r²SCAN predicts that B20 AlPt has a D(E) averaged from about 0.2 eV below to about 0.2 eV above EF of 0.193 states/eV per atom.

GGA-PBEsol predicts that tetragonal TaTiCN (No. 123) has a D(E) averaged from about 0.2 eV below to about 0.2 eV above EF of 0.337 states/eV per atom, a Fermi velocity averaged over the Fermi surface of 8.061 10⁵ m/s, a G_Hill of 210.7 GPa, an E_Hill of 518.7 GPa, an elastic constant C11 of 576.4 GPa and an elastic constant C12 of 277.3 GPa.

When ZrN (Fm-3m) is measured, the plasma energy is 8.07 eV (film, 295 K, Drude-Lorentz fit to published optical spectra). vdW-DF-cx predicts that B1 ZrN (+1% [110] uniaxial strain) has a D(E) averaged from about 0.2 eV below to about 0.2 eV above EF of 0.328 states/eV per atom, a Fermi velocity averaged over the Fermi surface of 10.23 10⁵ m/s, a Drude ħω_p (rms average over x, y and z) of 8.840 eV and a directionally averaged resistivity–mean free path product of 6.617 10⁻¹⁶ Ω m².

GGA-PBEsol gives orthorhombic GaInNAs (No. 25) a D(E) averaged from about 0.2 eV below to about 0.2 eV above EF of 0.239 states/eV per atom, a Fermi velocity averaged over the Fermi surface of 5.277 10⁵ m/s, a Drude ħω_p (rms average over x, y and z) of 3.271 eV and a directionally averaged resistivity–mean free path product of 27.11 10⁻¹⁶ Ω m².

r²SCAN gives rhombohedral Bi (No. 166) (pressure: 1 GPa) (remark: doubtful) a D(E) averaged from about 0.2 eV below to about 0.2 eV above EF of 0.055 states/eV per atom.

DFT-LDA predicts that bcc V (pressure: 6 GPa) has a D(E) averaged from about 0.2 eV below to about 0.2 eV above EF of 1.704 states/eV per atom and a Fermi velocity averaged over the Fermi surface of 4.192 10⁵ m/s.

DFT-LDA predicts that delta′-Ti2N (No. 141) (+3% equibiaxial strain in (001), other strain components zero) has a D(E) averaged from about 0.2 eV below to about 0.2 eV above EF of 0.450 states/eV per atom, an E(ε) − E(0) of 35.70 meV atom⁻¹ and a mean biaxial stress (tension positive) of 14.46 GPa.

SCAN predicts that trigonal Si3CGe2 (No. 156) (remark: doubtful) has a D(E) averaged from about 0.2 eV below to about 0.2 eV above EF of 0.086 states/eV per atom.

GGA-PBEsol gives cubic Pt2Li (No. 227) (remark: doubtful) a D(E) averaged from about 0.2 eV below to about 0.2 eV above EF of 0.384 states/eV per atom.

r²SCAN+D3(BJ) gives a sheet of Ti2Te2P (two layers, parallel, Te over P) a D(E) averaged from about 0.2 eV below to about 0.2 eV above EF of 0.396 states/eV per atom and an interlayer binding energy Eb of the two sheets of 0.439 J/m².

GGA-PBEsol predicts that tetragonal SnAs (No. 107) (fixed SnP cell) has a D(E) averaged from about 0.2 eV below to about 0.2 eV above EF of 0.240 states/eV per atom, a Fermi velocity averaged over the Fermi surface of 14.47 10⁵ m/s, a Drude ħω_p (rms average over x, y and z) of 7.858 eV, an unscreened plasma energy in the basal plane of 9.192 eV, a free-carrier plasma energy in the c direction of 4.031 eV and a directionally averaged resistivity–mean free path product of 11.96 10⁻¹⁶ Ω m².

r²SCAN gives cubic InNb3 (No. 223) a D(E) averaged from about 0.2 eV below to about 0.2 eV above EF of 1.372 states/eV per atom.

r²SCAN gives orthorhombic VWC2 (No. 25) a D(E) averaged from about 0.2 eV below to about 0.2 eV above EF of 0.717 states/eV per atom, a Fermi velocity averaged over the Fermi surface of 2.937 10⁵ m/s, a G_Hill of 195.6 GPa, an E_Hill of 492.0 GPa, a Drude ħω_p (rms average over x, y and z) of 4.905 eV and a directionally averaged resistivity–mean free path product of 7.698 10⁻¹⁶ Ω m².

PW91 gives tetragonal WTiCN (No. 123) a D(E) averaged from about 0.2 eV below to about 0.2 eV above EF of 0.455 states/eV per atom.

r²SCAN predicts that hexagonal LaS (No. 194) (remark: doubtful) has a D(E) averaged from about 0.2 eV below to about 0.2 eV above EF of 0.671 states/eV per atom.

DFT-LDA predicts that ε-HfH2 (No. 139) has a D(E) averaged from about 0.2 eV below to about 0.2 eV above EF of 0.167 states/eV per atom, a Fermi velocity averaged over the Fermi surface of 5.031 10⁵ m/s, a Drude ħω_p (rms average over x, y and z) of 4.033 eV, an unscreened plasma energy in the basal plane of 3.993 eV, a free-carrier plasma energy in the c direction of 4.112 eV and a directionally averaged resistivity–mean free path product of 18.80 10⁻¹⁶ Ω m².